We ran r2SCAN+rVV10 on SrLaPt in Pmmn and found that its calculated layer band gap is 0.00 eV.

We ran r2SCAN meta-GGA on La4Fe3IrSi4 in P-4m2 and found that its electrons per atom (filled shells, Ir 5d) is 8.0, its band centre from the Fermi level (filled shells, Ir 5d) is -3.63 eV, its electrons per atom (filled shells, Si 3p) is 2.9 and its band centre from the Fermi level (filled shells, Si 3p) is -3.00 eV.

We ran r2SCAN+rVV10 on InGaO3 (0001) [P63/mmc] on a ScAlN2 (100) [Pmc21] [wurtzite (11-20)] substrate and found that its work of separation is 2.74 J/m², its shortest distance across is 1.72 Å and its interface dipole is -0.365 eV.

When SrP2O6 in P21/c is calculated with r2SCAN meta-GGA, the rms displacement at 298 K (O, a) is 0.110 Å, the rms displacement at 298 K (O, b) is 0.117 Å and the rms displacement at 298 K (O, c) is 0.121 Å.

When Fe3VS4 in P63mc is calculated with HSE06 hybrid DFT, the mean altermagnetic splitting in HSE06 is 0.016 eV.

When ordered Zr0.5Ti0.5F3 in R-3m is calculated with r2SCAN+U, the mean electron effective mass is 2.20 electron masses.

We ran r2SCAN meta-GGA on Hf2Fe2Si2C in C2/m and found that its electrons per atom (filled shells, Hf 5d) is 3.1, its band centre from the Fermi level (filled shells, Hf 5d) is -3.25 eV, its electrons per atom (filled shells, Fe 3d) is 6.9, its band centre from the Fermi level (filled shells, Fe 3d) is -2.48 eV, its electrons per atom (filled shells, Si 3p) is 3.0 and its band centre from the Fermi level (filled shells, Si 3p) is -4.17 eV.

When Cu2GaAlS4 in I-4 (temperature: 300 K) is calculated with r2SCAN meta-GGA, the median free path (heat carriers) is 290 nm, the median speed (heat carriers) is 3.1 km/s and the median lifetime (heat carriers) is 94 ps.

We ran r2SCAN+rVV10 on C19H11NO2RuS in P-1 and found that its field gradient Vzz (N) is -4.27 ×10²¹ V/m², its field gradient's asymmetry (N) is 0.14, its quadrupole coupling size (N) is 2.11 MHz, its highest NQR line (N) is 1.66 MHz, its field gradient Vzz (Ru) is -17.8 ×10²¹ V/m² and its field gradient's asymmetry (Ru) is 0.07.

We ran r2SCAN meta-GGA on alpha-Na2MoO4 and found that its electronic permittivity behind the polarons is 2.81, its static permittivity behind the polarons is 5.9 and its mean energy of the longitudinal polar phonons is 54 meV.

When Mn3Cu4Ge2 in P-62m is calculated with HSE06 hybrid DFT, the calculated band gap is 0.00 eV.

When MnPt9Au2 in P4/mmm is calculated with BEEF-vdW, the density of states within about 0.4 eV of the Fermi level is 0.984 states/eV per atom, the spin polarisation near the Fermi level is 3.20 % and the largest spin moment on one atom is 3.886 μB.

We ran r2SCAN meta-GGA on Re4OsN (0001) in P-6m2 and found that its surface energy is 1.53 J/m².

We ran r2SCAN meta-GGA on Sr3CaMn2O5S2 in I-4m2 and found that its quadrupole coupling size (Mn) is 46.1 MHz, its highest NQR line (Mn) is 13.8 MHz, its field gradient Vzz (S) is 2.06 ×10²¹ V/m², its field gradient's asymmetry (S) is 0.09, its quadrupole coupling size (S) is 3.46 MHz and its highest NQR line (S) is 1.73 MHz.

When RbSrCo2Br8 in P-1 is calculated with r2SCAN+U+rVV10, the distance to the next valence band of its spin is 0.01 eV.

We ran r2SCAN shifted to the HSE06 gap on LaPuO5 in C2/c and found that its refractive index at 589 nm (at 3° from c) is 2.22, its refractive index at 589 nm (nearly perpendicular to the bc plane) is 2.25 and its refractive index at 589 nm (along b) is 2.37.

When Cu2Al2O5 in C2/m is calculated with r2SCAN meta-GGA, the density is 4.88 g/cm³, the energy above competing phases is 94 meV/atom and the cohesive energy is 5.33 eV/atom.

When RbLi2(BH4)3 in P6222 is calculated with r2SCAN meta-GGA, the energy above hull is 7 meV/atom, the cohesive energy is 3.20 eV/atom and the density is 1.33 g/cm³.

We ran r2SCAN+U on Ba2CuMn(P2O7)2 in P1 and found that its bulk modulus is 61 GPa.

When YbAu3Al7 in R-3c is calculated with r2SCAN meta-GGA, the calculated band gap with spin-orbit coupling is 0.00 eV.

When KNi10Ge5 (001) in P4/mmm is calculated with RPBE, the adsorption energy of H by RPBE is 0.04 eV.

Measurements on KBr (Fm-3m) find a volume of 35.94 Å³/atom (diffraction). When NaCl-type KBr is calculated with SCAN+rVV10, the volume is 34.9 Å³ per atom.

When Rb2Fe2Br7 in P1 is calculated with r2SCAN+U+rVV10, the mean Bader charge (Rb) is 0.86 e, the mean Bader charge (Fe) is 1.30 e and the mean Bader charge (Br) is -0.62 e.

When PbGeAs2 in I-42d (pressurized to 4 GPa) is calculated with TM (remark: doubtful: it relaxed to a cell whose proportions differ from the given one's by over 8%), the volume is 22.9 Å³ per atom.